[HSE06@PBE] Ba₃GeSe₄ (#221), using the Ba₃GeS₄ cell parameters (remark: doubtful: the k-mesh, or the interpolation on it, may be too coarse): calculated min. direct gap = 1.693 eV
[r2SCAN] Ba2MgOsO6 (Fm-3m): ρ_calc = 7.38 g/cc, formation energy with respect to competing phases = -47 meV per atom, cohesive energy = 5.56 eV atom⁻¹, DOS at E_F = 0.47 per eV per atom
[r2SCAN] CeThOsIr (#38): total magnetic moment per atom = 0.00 μB/atom
[r2SCAN] CuFeS₂ (#111): total magnetic moment per atom = 0.00 μB/atom
[r2SCAN] SrIn7 (P4/mmm): ρ_calc = 6.75 g/cc, formation energy with respect to competing phases = 81 meV per atom, cohesive energy = 2.50 eV atom⁻¹, DOS at E_F = 0.51 per eV per atom
[PBEsol] sulvanite-type Cu₃TaTe₄: average volume per atom = 25.2 A^3/atom
[r2SCAN+rVV10] TiCCl4F4 (P-1): ρ_calc = 2.48 g/cc, cohesive energy = 4.08 eV atom⁻¹
[PBE] Sc2CoNiGa2 (P21/m), no spin: compression modulus = 113 GPa
[PBEsol] xenotime YPO₄: lattice parameter along the a axis = 6.883 Å, unit-cell parameter c = 6.006 Å, ρ_calc = 4.292 g/cc, ⟨d_NN⟩ = 1.673 Å [experimental value: a = 6.9, c = 6 Å (xenotime (zircon type), approximate, rounded value), density 4.277 g/cm³ (xenotime, X-ray density)]
[r2SCAN+D4] Ti(SCN)₂Cl₂ (#2) (remark: without LO-TO splitting): highest Γ-point phonon frequency = 2082 cm^-1
[r2SCAN] La₃AsBr₃ (#221): minimum over directions of the r2SCAN phonon-limited resistivity ρ at 300 K = 37.88 μΩ·cm, resistivity ratio of the least conductive to the most conductive direction at the r2SCAN level = 1, phonon-limited electrical resistivity at 77 K from the Ziman formula = 8.16 μΩ·cm, temperature coefficient of the phonon-limited resistivity at 300 K in r2SCAN = 0.34 % per K, electron transport lifetime τ_tr at 300 K (Drude model, r2SCAN) = 7.7 fs, Drude plasma frequency calculated with r2SCAN = 4.10 eV
[r2SCAN+rVV10 with independent particles and HSE06's gap] SrPb₂(PF₆)F₅ (#1), gap: HSE06, wavelength: 589, thickness: 500: ion-clamped dielectric constant within the independent-particle approximation (IPA) = 2.59
[r2SCAN] LaP₅ (#11): ρ_calc = 3.67 g/cc, formation energy with respect to competing phases = -14 meV per atom, cohesive energy = 4.17 eV atom⁻¹
[r2SCAN] Mg2Ag2Al (I4mm): average volume per atom = 17.8 A^3/atom
[a learned potential, harmonic, on a structure that the potential relaxed and DFT didn't] BaBe₂(PO₄)₂ (#15), element: Ba: lowest zone-center optical phonon frequency (MLIP, imaginary shown as negative) = 74 cm^-1, MLIP highest zone-center phonon frequency without the non-analytical correction = 1220 cm^-1, lowest cell-doubling zone-boundary phonon frequency (MLIP, imaginary modes shown as negative) = 60 cm^-1, MLIP minimum phonon frequency ω_min (negative if imaginary, otherwise 0) = 0 cm^-1, MLIP maximum phonon frequency = 1263 cm^-1, mean phonon frequency ⟨ω⟩ (MLIP) = 549 cm^-1
[PBEsol] Sb₆O₁₃ (#44): ρ_calc = 5.67 g/cc
[r2SCAN] Rb2PdO2 (Immm): total magnetic moment per atom = 0.00 μB/atom
[r2SCANh] MgSe (P42/mnm): total magnetic moment per atom = 0.00 μB/atom
[HSE06] NaCuTe (P4/nmm): average volume per atom = 23.0 A^3/atom [experimental value: volume 22.73 Å³/atom (diffraction)]
[r2SCAN] AlB2-type HfB₂ (#191): calculated bandgap = 0.00 eV [experimental value: band gap 0 eV (a metal, no gap)]
[HSE06@PBE] B₃As₂Sb (#156), -2.4% [0001] uniaxial strain: calculated min. direct gap = 2.144 eV
[PBE] CsFe2O3Cl (P6322): calculated direct gap E_g^dir = 1.24 eV
[PBE] FeBe₂Al₂ (#139): E_form = 0.12 eV atom⁻¹
[PBE+D3(BJ)] alpha-SnO (P4/nmm), sheet, 1 layer: cleavage energy = 0.56 J/m2